DFT results

Q: What does LDA give for Br substituting for S (site 1 of 2) in Ga8TeSe5S2 (space group P1) (1 in 4)?
A: The theoretical gap between the highest occupied and lowest unoccupied levels is 0.000 eV and the theoretical maximum bandgap in the neighbourhood of the Fermi energy is 0.217 eV.

Q: What does r²SCAN+rVV10 and r²SCAN give for TlNb2PS10 (space group Pc)?
A: The single-crystal elastic constant C44 is 16.8 GPa, the single-crystal elastic constant C55 is 16.7 GPa, the single-crystal elastic constant C66 is 8.8 GPa, the single-crystal elastic constant C15 is 1.1 GPa, the single-crystal elastic constant C25 is 2.0 GPa and the single-crystal elastic constant C35 is -16.6 GPa.

Q: What does r²SCAN give for RbLiHfS3 (space group Cmcm)?
A: The hole eff. mass (a direction) is 0.28 m_0, the hole mass parallel to the c-axis is 0.78 m_0 and the effective hole mass parallel to b is 8.1 m_0.

Task: estimate the r²SCAN+rVV10 and r²SCAN result for Pt2SnS6 (space group C2/m).
Answer: electron Fröhlich coupling constant 0.406, stabilisation energy of the electron polaron 11 meV, polaron mass for electrons 0.65 m_0 and mean longitudinal optical phonon energy 27 meV

As measured, Ni2SiO4 (Pnma) has a bulk modulus of 165 GPa (olivine, single crystal, 298 K, adiabatic).
Task: estimate the r²SCAN+U result for alpha-Ni2SiO4.
Answer: wavenumber shift per unit pressure of the highest-lying mode 4.9 cm-1/GPa, mode Grüneisen parameter γ of the highest optical phonon 0.81, min. Grüneisen γ (modes ≥ 50 cm-1) 0.2 and K 160 GPa

Task: estimate the rVV10 result for a Sc atom occupying a Hf lattice site (Sc_Hf) (next to 2 S, 1 Se and 3 Te) in Hf3S2SeTe3 (space group Cm) (1 out of 9).
Answer: electronic density of states near the Fermi level (within about 0.4 eV) 0.186 states/eV per atom

Q: What does r²SCAN+rVV10 give for FrK3S2 (space group Pmc2_1)?
A: The theoretical min. direct gap is 2.66 eV, the theoretical band gap with SOC is 2.56 eV and the theoretical E_g^dir (with SOC) is 2.64 eV.

Task: estimate the r²SCAN with HSE06 band edges result for La on Sr's site in Sr2YAg5S6 (space group C2/m) (in the growth that favours it most) (remark: further charges may be stable).
Answer: formation energy with the Fermi level at midgap 0.52 eV

Q: What does r²SCAN give for Mn5Si3 (space group P63/mcm) (-0.5% biaxial strain in the (0001) plane) (remark: doubtful: the average over energy may be far from the value at the Fermi level itself, and can even change the other way)?
A: The electronic density of states near the Fermi level (within about 0.4 eV) is 0.934 states/eV per atom.

Task: estimate the r²SCAN result for SrCo2Al3 (space group Cmcm).
Answer: electric field gradient V_zz at Sr -5.69 ×10²¹ V/m², (V_xx − V_yy)/V_zz at the Sr site 0.02, magnitude of the Sr quadrupole coupling constant 42.0 MHz, highest pure quadrupole resonance frequency of strontium 6.99 MHz, electric field gradient V_zz at Co -1.51 ×10²¹ V/m² and (V_xx − V_yy)/V_zz at the Co site 0.01

Task: estimate the r²SCAN with HSE06's shift result for amorphous As22Se78 (remark: a learned potential made the glass).
Answer: index of refraction (n) for 1550 nm light 2.746

Q: What does r²SCAN give for BaGaF5 (space group P212121)?
A: The average QTAIM atomic volume of Ba is 23.1 Å3, the average QTAIM atomic volume of Ga is 6.4 Å3 and the average QTAIM atomic volume of F is 13.6 Å3.

Q: What does HSE give for CaNi4O8 (space group R-3m) (-1% [0001] uniaxial strain)?
A: The theoretical bandgap energy is 1.62 eV.

Task: estimate the r²SCAN+U result for Cu2FeV3(PO4)6 (space group P1).
Answer: density ρ 3.50 g/cm³

Task: estimate the r²SCAN result for CaHfIr2Al (space group I-4m2).
Answer: average QTAIM atomic volume of Ca 13.7 Å3, average QTAIM atomic volume of Hf 14.5 Å3, average QTAIM atomic volume of Ir 32.0 Å3 and average QTAIM atomic volume of Al 7.7 Å3

Q: What does r²SCAN give for Th2U2N7 (space group Fd-3m)?
A: The absorption cross section per unit volume of a small sphere in water from 400 to 700 nm is 6.7 μm²/μm³ and the absorption cross section per unit volume of a small sphere in water from 700 to 1350 nm is 5.5 μm²/μm³.

Q: What does r²SCAN give for ScZn3 (space group Cmcm)?
A: The unscreened Drude plasma frequency ħω_p is 4.47 eV, the lowest unscreened intraband plasma energy over electric-field directions is 3.90 eV, the lowest plasmon energy ħω_pl is 13.25 eV, the plasmonic figure of merit −ε′/ε″ at 633 nm is 0.18, the solar-weighted absorptance of an optically thick sample is 39 % and the luminous transmittance T_lum for a 10 nm thin film is 22 %.

Task: estimate the r²SCAN+U result for LaNiO2(O2) (space group P-1) (T = 600 K).
Answer: phonon thermal conductivity along the a axis 3.6 W m⁻¹ K⁻¹, κ_L along b 3.4 W m⁻¹ K⁻¹ and κ_ph ∥ c 2.8 W m⁻¹ K⁻¹

In experiments on Rb4Ge(P2Se6)2 (Pca21), the volume is 30.18 Å³/atom (293 K, diffraction).
Q: What does BLYP give for Rb4Ge(P2Se6)2 (space group Pca2_1) (remark: it relaxed far from the starting structure)?
A: The volume per atom is 38.2 Å³/atom.

Task: estimate the r²SCAN+rVV10 result for MoPd3 (space group R-3m).
Answer: electronic density of states near the Fermi level (within about 0.2 eV) 1.021 states/eV per atom and Fermi velocity averaged over the Fermi surface 3.847 10⁵ m/s

Q: What does HSE give for BeGePAs (space group Cc)?
A: The unit-cell parameter a is 7.474 Å, the unit-cell edge length b is 7.474 Å, the unit cell dimension c is 6.481 Å, the density ρ is 4.208 g/cm³, the mean nearest-neighbor separation is 2.230 Å and the β (conventional cell) is 125.2 deg.

Task: estimate the r²SCAN result for La2RhPtGe4 (space group Amm2) (remark: metallic, and in good metals electrons carry most of the heat).
Answer: K/μ 2.42, longitudinal speed of sound 4.39 km/s, transverse wave speed c_T 2.27 km/s, average sound speed v_avg 2.54 km/s, Debye temperature T_D 275 K and minimum lattice thermal conductivity 0.65 W m⁻¹ K⁻¹

Task: estimate the r²SCAN+SOC result for Sc2Cu2S2TeSe (space group Cm).
Answer: theoretical direct band gap 0.744 eV

Task: estimate the r²SCAN+rVV10 result for AmSe2Br2 (space group C2/m).
Answer: Fermi-level density of states g(E_F) in the presence of SOC 0.73 per eV per atom